Simulation summary

Formula  Space group  Theory  Thermal expansion at 300 K (a) [ppm/K]  Thermal expansion at 300 K (b) [ppm/K]  Thermal expansion at 300 K (c) [ppm/K]  experiment
orthorhombic CaZrO$_{3}$  -  r2SCAN meta-GGA  2.9  9.3  12.9  linear thermal expansion coefficient = 10.4 10⁻⁶/K, linear thermal expansion coefficient = 15.1 10⁻⁶/K (along c, 298 to 1675 K, high-temperature X-ray diffraction)
ZrF$_{4}$  P2$_{1}$/c, No. 14  r2SCAN meta-GGA  2.2  8.0  9.3  -
Fe5B3  I4/mcm  r2SCAN meta-GGA  6.3  6.3  10.1  -
ZrGeO4  I41/a  r2SCAN meta-GGA  3.5  3.5  7.6  -
AgAlTe$_{2}$  I$\bar{4}$2d, No. 122  r²SCAN+rVV10  10.9  10.9  -1.9  -
TaFeB  P$\bar{6}$2m, No. 189  r2SCAN meta-GGA  5.9  5.9  5.9  -
ordered TiGe$_{1.5}$Si$_{0.5}$  C222$_{1}$, No. 20  r2SCAN meta-GGA  11.7  13.6  9.9  -
SrV$_{3}$O$_{7}$  Pnma, No. 62  r²SCAN+U  22.0  1.9  1.9  -
wurtzite MgSe  -  r²SCAN+rVV10  6.5  6.5  3.1  -
MoRu$_{7}$  P$\bar{6}$m2, No. 187  r2SCAN meta-GGA  5.0  5.0  8.7  -
Zr$_{4}$N  Cmce, No. 64  r2SCAN meta-GGA  5.9  3.6  5.5  -